DFT results

| compound | space group | system | method | remark | result | observed |
|---|---|---|---|---|---|---|
| Y-Au-Sn compound Y2Au2Sn | P4/mbm | - | r2SCAN | - | interband imaginary permittivity ε″ at 0.5 eV 39; interband imaginary permittivity ε″ at 0.75 eV 48; interband imaginary permittivity ε″ at 1 eV 37; interband imaginary permittivity ε″ at 1.25 eV 29; interband imaginary permittivity ε″ at 1.5 eV 24; interband imaginary permittivity ε″ at 2 eV 23 | - |
| MgZn5Se6 | P3m1 | on the lattice of MgZn5S6 | PBE0@PBE | - | calculated VBM–CBM gap 3.94 eV | - |
| Fe-Ni compound FeNi3 | Pmmn | neutral Fe-site vacancy, Fe-rich growth conditions | r2SCAN | - | formation enthalpy 2.30 eV | - |
| ZnAl2Se4 | I-4 | holes | r²SCAN + spin-orbit coupling | - | Seebeck coefficient (1e+18 cm⁻³ doping, 900 K) 780 uV/K; Seebeck coefficient (1e+19 cm⁻³ doping, 900 K) 582 uV/K; Seebeck coefficient (1e+20 cm⁻³ doping, 900 K) 385 uV/K; Seebeck coefficient (1e+21 cm⁻³ doping, 900 K) 197 uV/K | - |
| hafnium zirconium tin sulfide (Hf2ZrSnS8) | P1 | under 0.5 GPa pressure | r²SCAN+D3(BJ) | doubtful | effective mass of electrons 0.53 m₀ | - |
| Mg4RhPdSi2 | P-6m2 | - | r2SCAN | - | Bader partial charge averaged over Mg sites 1.54 e; Bader partial charge averaged over Rh sites -2.82 e; Bader partial charge averaged over Pd sites -2.39 e; Bader partial charge averaged over Si sites -0.48 e | - |
| ordered Hf0.5Ti0.5CoIrGa | P-4m2 | - | r2SCAN | - | magnetic moment 0.00 μ_B/atom | - |
| chromium nickel boride (Cr2NiB2) | P4/mbm | C at the B position, 1/16 substitution | BLYP | - | near-Fermi-level density of states (DOS, window half-width ≈ 0.4 eV) 0.755 states/eV per atom | - |
| sodium plutonium oxide (Na3PuO4) | Fmmm | +3.6% equibiaxial strain in (001) | PET-OMat-S (machine-learned potential) | - | E(ε) − E(0) 12.84 meV atom⁻¹; mean in-plane stress σ∥ (positive = tensile) 4.063 GPa | - |
| lead magnesium zinc selenide (PbMg3Zn2Se6) | Cm | - | PBEsol | - | volume per atom 24.4 Å3/atom | - |
| Ta-W compound Ta3W4 | I4/mmm | - | PET-OMat-S (machine-learned potential) | - | modulus of rigidity (Hill average) 80.19 GPa; polycrystalline Young's modulus (Hill) 216.9 GPa; elastic stiffness c11 367.4 GPa; elastic stiffness c12 186.2 GPa; elastic stiffness c13 184.0 GPa; elastic stiffness c33 359.6 GPa | - |
| C19H25NO8 | P1 | - | r²SCAN+rVV10 shifted to the HSE06 gap | - | static refractive index n(0) 1.64; clamped-ion dielectric permittivity ε(∞) 2.68; RI at 589 nm 1.66; static electronic birefringence 0.172; birefringence at 589 nm 0.192; constringence 31 | - |
| WMoSe3S | P-6m2 | - | r²SCAN+rVV10 | - | hydrostatic pressure coefficient of the energy gap -17.0 meV/GPa; calculated dE_g/d ln V 0.67 eV; calculated aV (lowest direct gap) -1.53 eV; bulk modulus B 39.5 GPa | - |
| TiAl2Si | I4/mmm | - | r2SCAN | - | λ at the reflectance dip 700 nm; minimum reflectance of the dip 55 % | - |
| strontium nickel silicide (SrNi2Si2) | Fddd | - | r2SCAN | - | closest Ni–Si contact distance 2.27 Å; closest Sr–Ni contact distance 3.21 Å | - |
| n = 2 Ruddlesden–Popper O7Sr3Ti2 | - | - | revPBE+D3 | - | volume per atom 12.9 Å3/atom | volume 12.92 Å³/atom (diffraction) |
| copper palladium selenide (CuPd4Se8) | R-3m | - | r2SCAN | - | bulk resistivity times mean free path along the axis where the product is largest 37.1 ×10⁻¹⁶ Ω m² | - |
| MoWO4 | P4/mmm | - | r2SCAN | - | density 9.523 g/cm³; mean NN distance 2.134 Å; average distance between Mo and its 8 nearest neighbours 2.137 Å; average distance between W and its 8 nearest neighbours 2.133 Å | - |
| silver tin selenide (Ag2SnSe3) | Cc | - | HSE06 with spin-orbit coupling | - | HSE06 direct–fundamental gap difference including SOC 0.00 eV; Eg(HSE06) − Eg(HSE06+SOC) 0.05 eV | - |
| lanthanum manganese boride (La5Mn2B6) | R-3m | - | r2SCAN | - | ωp 1.70 eV; r.m.s. Fermi speed 1.82 ×10⁵ m/s; ρ0λ product 33.7 ×10⁻¹⁶ Ω m²; smallest principal plasma frequency 1.46 eV; largest principal value of ωp 1.81 eV; resistivity–mean free path product along the best axis 31.0 ×10⁻¹⁶ Ω m² | - |
| Ca2ZnIrO6 | C2/m | - | r2SCAN | - | energy separation to the next valence band of the same spin 0.29 eV | - |
| Ag2BGaS4 | I-4 | - | r2SCAN | - | hole polaron binding energy (Fröhlich model) 32 meV; Fröhlich polaron binding energy Ep (electron) 15 meV | - |
| A15 Ta3Au | Pm-3n | V substituting for Au, 12.5% V | r2SCAN | - | near-Fermi-level density of states (DOS, window half-width ≈ 0.4 eV) 0.967 states/eV per atom | - |
| KHC4O4Cl2 | P1 | - | r2SCAN | signs depend on the cell's orientation | piezoelectric constant d21 -1.1 pC/N; piezoelectric constant d22 -0.5 pC/N; piezoelectric constant d23 3.2 pC/N; piezoelectric constant d24 0.2 pC/N; piezoelectric constant d25 -1.8 pC/N; piezoelectric constant d26 3.2 pC/N | - |
| Na2GePoO6 | P-31c | - | r²SCAN shifted to the HSE06 gap | - | n⊥c (λ = 589 nm) 2.09; refractive index along the c axis at 589 nm 1.88 | - |
| Bi2GeTe4 | R-3m | under 1.5 GPa pressure | MS-PBEl | - | calculated VBM–CBM gap 0.47 eV | Bi2GeTe4 (R-3m) at ambient pressure: band gap 0.18 eV |
| Fddd TiGe2(111) on Pmn21 Cu2MgSiS4(010) | - | - | r²SCAN+rVV10 | - | smallest cross-interface atomic separation 2.34 Å; interfacial dipole -0.36 eV | - |
| P-421m AgYTe2(001) with a P-6m2 TaN(10-10) overlayer | - | - | r²SCAN+rVV10 | - | smallest cross-interface atomic separation 2.57 Å; interfacial dipole 0.60 eV | - |
| thallium aluminum bromide (TlAlBr4) | P2/c | - | r²SCAN+rVV10 | without LO-TO splitting | ω_max(Γ) 416 cm-1 | - |
| La-Ni-Zn compound LaNi2Zn | R-3m | - | r2SCAN | - | hyperbolic spectral bandwidth Δ(ħω) 0.00 eV; average interband ε₂ between 800 and 2500 nm 35 | - |
| gadolinium bismuth oxide (Gd3Bi5O12) | I-43m | for T = 300 K | r2SCAN | - | κL 1.4 W/(m K); κL (isotopically pure) 1.4 W/(m K); lattice contribution to the thermal conductivity with 100 nm grains 1.0 W/(m K); lattice component of thermal diffusivity 0.68 mm²/s; CV/V 2.04 MJ/(m³ K); specific-heat-weighted anharmonic phonon linewidth in percent of frequency 4.7 | - |
| LiNbO3-type LiO3Ta | - | O-site vacancy | DD-RSH-CAM | further charges may be stable | (+2/+1) level relative to the valence band maximum 5.15 eV; (+2/+1) level's depth below the conduction band minimum 1.53 eV; (+1/0) level relative to the valence band maximum 5.41 eV; (+1/0) level's depth below the conduction band minimum 1.27 eV | - |